Calculated properties

With DFT-r2SCAN, we obtain for HgZn3Te4 (I-42m) an energy of formation of -0.47 eV per atom. Calculations on Sn₄PdMg (#140) with DFT-r2SCAN yield an energy of formation of -0.13 eV per atom. Calculations on Ir₇Os (#225) with SevenNet-0 (machine-learned potential) yield an energy of formation of 0.00 eV per atom. With DFT-r2SCAN, we obtain for CuErGe (#186) an energy of formation of -0.77 eV per atom. Calculations on GaZnScCa (#216) with DFT-r2SCAN yield an energy of formation of -0.40 eV per atom. Calculations on Lu₂Sr₂O₅ (#55) with DFT-r2SCAN yield an energy of formation of -3.40 eV per atom. Calculations on Ba2BiInS5 (Cmc21) with DFT-PBE yield an energy of formation of -1.27 eV per atom. With AM05, we obtain for WAlO4 (P21/c) an energy of formation of -2.34 eV per atom. With r²SCAN+U+rVV10, we obtain for Ni2IBr3 (P-3m1) an energy of formation of -0.56 eV per atom. With DFT-r2SCAN, we obtain for Ru₅Hf₂MgB₂ (#127) an energy of formation of -0.54 eV per atom. With DFT-HSE06, we obtain for monoclinic CDP (#11) an energy of formation of -1.90 eV per atom. As measured, CsH2PO4 (P21/m) has a formation enthalpy of -374 kcal/mol (298 K). Calculations on PbLi₂GeS₃Se (#36) (39% unlike-species pairs, Cm ordering) with WC (remark: doubtful: it includes the strain energy of another functional's geometry) yield an energy of formation of -0.89 eV per atom. Calculations on Ir₃MoZr₄ (#139) with DFT-r2SCAN yield an energy of formation of -0.77 eV per atom. With r²SCAN+rVV10, we obtain for Ca₃NaCs₄Br₁₂ (#229) an energy of formation of -2.03 eV per atom. Calculations on RuZrO₄ (#29) with DFT-r2SCAN yield an energy of formation of -2.40 eV per atom. With r²SCAN+SOC, we obtain for La₂Sb (#129) an energy of formation of -1.04 eV per atom. Measurements on La2Sb (I4/mmm) find a formation enthalpy of -293.8 kJ/mol (300 K, direct-reaction isoperibol calorimetry). Calculations on ScCuAl2 (Cmcm) with DFT-r2SCAN yield an energy of formation of -0.48 eV per atom. With vdW-DF-cx, we obtain for Ca2Ir3Sn (R-3m) (remark: doubtful: it includes the strain energy of another functional's geometry) an energy of formation of -0.44 eV per atom. With DFT-r2SCAN, we obtain for PbMgRbCs (#40) an energy of formation of -0.23 eV per atom. With vdW-DF-cx, we obtain for Ca2N (R-3m) an energy of formation of -0.89 eV per atom. With DFT-r2SCAN, we obtain for aluminium tetraoxycarbide (Al₄CO₄) (#36) an energy of formation of -2.51 eV per atom. As measured, it has a formation enthalpy of -2303 kJ/mol, or -2.652 eV/atom (powder, 298.15 K, vapour pressure measurements). Calculations on PuGaPbO₅ (#15) with r²SCAN+U yield an energy of formation of -2.29 eV per atom. Calculations on scandium sesquisulfide (Sc₂S₃) (#12) with DFT-r2SCAN yield an energy of formation of -2.16 eV per atom. When Sc2S3 (Fddd) is measured, the formation enthalpy is -1171.5 kJ/mol (298 K). With DFT-r2SCAN, we obtain for CeNi4Cd (F-43m) an energy of formation of -0.31 eV per atom. Calculations on PbB₂Cl₈ (#15) with r²SCAN+rVV10 yield an energy of formation of -1.21 eV per atom. Calculations on HfCa₄O₆ (#167) with DFT-r2SCAN yield an energy of formation of -3.29 eV per atom. With r²SCAN+rVV10, we obtain for Cl₅F (#8) an energy of formation of -0.27 eV per atom. With r²SCAN+D3(BJ)-ATM, we obtain for TiZr₄TaN₆ (#99) an energy of formation of -1.82 eV per atom. Calculations on VNa₂As₂ (#72) with DFT-r2SCAN yield an energy of formation of -0.60 eV per atom. Calculations on cubic Heusler GaMn₃ with DFT-PBEsol (remark: not the ground state) yield an energy of formation of -0.02 eV per atom. With r²SCAN+D3(BJ), we obtain for C₁₂H₂₄N₂Te₂ (#2) an energy of formation of -0.12 eV per atom. Calculations on CuAl2PSe2 (I-4m2) with DFT-HSE06 (remark: doubtful: it includes the strain energy of another functional's geometry) yield an energy of formation of -0.78 eV per atom.